DFT results

When YPO4 (I41/amd) is measured, the thermal conductivity is 12.02 W/(m K) (polycrystal, 98% dense, 293 K, from thermal diffusivity and specific heat).
Q: What does Boltzmann equation in r2SCAN give for xenotime YPO₄ (temperature: 300, grain: 20)?
A: The mean lattice thermal conductivity at 300 K by the Boltzmann equation in r2SCAN is 17.23 W/(m K), the lattice thermal conductivity in its worst direction at 300 K by the Boltzmann equation in r2SCAN is 14.67 W/(m K), the ratio of the best direction's lattice thermal conductivity to the worst's at 300 K by the Boltzmann equation in r2SCAN is 1.52, the mean width of the phonons, as a share of their frequency, at 300 K by the Boltzmann equation in r2SCAN is 0.9 %, the share of the lattice thermal conductivity that is tunnelling between modes at 300 K by the Boltzmann equation in r2SCAN is 2 % and the lattice thermal conductivity in r2SCAN at 300 K in grains of 20 nm is 6.1 W/(m K).

Task: estimate the DFT-r2SCAN result for monoclinic Th₅P₆ (C2/m).
Answer: volume 27.7 Å³/atom

Q: What does PBE+D3(BJ) give for a freestanding sheet of monoclinic TaMoAs₂I₂ (Cm) (2L)?
A: The cleavage energy is 0.93 J/m2.

Q: What does HSE06+D3 give for tetragonal Cu₂ZnSiTe₄ (I-42m)?
A: The net magnetic moment is 0.00 μB/atom.

Task: estimate the r2SCAN+rVV10 result for Tl2Ag2SiS4 (Ibam).
Answer: energy above competing phases -10 meV/atom

Task: estimate the HSE06@PBE result for SrGaSnH (P3m1) (+4.5% uniaxial strain along [0001], other dimensions held).
Answer: calculated band gap 0.91 eV

Task: estimate the DFT-r2SCAN result for tetragonal Cs₂RbHgF₅ (I4/mcm).
Answer: net magnetic moment 0.00 μB/atom

Task: estimate the r2SCAN+rVV10 result for orthorhombic RbNaTe₃ (Cmc2₁).
Answer: bulk modulus 17 GPa

Experiment gives LiBO2 (P21/c) an optical gap of 7.56 eV (vacuum-UV transmission cutoff).
Task: estimate the DFT-r2SCAN result for monoclinic LiBO₂ (P2₁/c).
Answer: calculated band gap 6.22 eV

Q: What does DFT-r2SCAN give for tetragonal K₂BaTa₂O₇ (I4mm)?
A: The calculated least direct gap is 2.93 eV.

Task: estimate the DFT-r2SCAN result for In4AsP3 (I-42m).
Answer: formation energy -0.38 eV/atom

Q: What does DFT-r2SCAN give for tetragonal KLiZnS₂ (I-4m2)?
A: The mean electron effective mass is 0.30 m_e.